Calculated properties

Task: estimate the r²SCAN result for Zr3Ru2Pt (space group P4/mmm).
Answer: energy of formation -0.78 eV per atom

Task: estimate the LDA result for Sn₂ZnN (space group No. 12).
Answer: energy of formation 0.23 eV per atom

Task: estimate the r²SCAN+rVV10 result for KNa₂BiCl₆ (space group No. 146).
Answer: energy of formation -1.82 eV per atom

Q: What does r²SCAN give for cubic Laves phase GdPt₂?
A: The energy of formation is -1.14 eV per atom.
Experiment gives GdPt2 (Fd-3m) a formation enthalpy of -299.9 kJ/mol, or -1.036 eV/atom (powder, direct synthesis calorimetry).

Q: What does r²SCAN give for Ca₃Rh₂ (space group No. 148)?
A: The energy of formation is -0.30 eV per atom.

Task: estimate the r²SCAN+U result for Tl₂PbNi₂O₆ (space group No. 12).
Answer: energy of formation -0.88 eV per atom

Q: What does LDA give for C₂₈F₁₄O₆ (space group No. 14) (remark: doubtful: it includes the strain energy of another functional's geometry)?
A: The energy of formation is -0.74 eV per atom.

Q: What does r²SCAN give for CsPdTe (space group No. 62)?
A: The energy of formation is -0.82 eV per atom.

Task: estimate the r²SCAN result for Pb₇Se₃Te₄ (space group No. 166) (R-3m order with 29% unlike pairs).
Answer: energy of formation -0.58 eV per atom

Task: estimate the r²SCAN result for SrAu₂AlSn (space group No. 44).
Answer: energy of formation -0.60 eV per atom

Q: What does PET-OMAD-S (machine-learned potential) give for AuSbSn (space group No. 216)?
A: The energy of formation is -0.06 eV per atom.

Q: What does r²SCAN give for La₃Pd₂CuIn₃ (space group No. 189)?
A: The energy of formation is -0.77 eV per atom.